According to HSE, α-sodium metathioantimonite has a computed least direct gap of 1.44 eV. In the lab, NaSbS2 (alloy, Fm-3m) shows a smallest direct gap of 2.0 eV (film, optical absorption).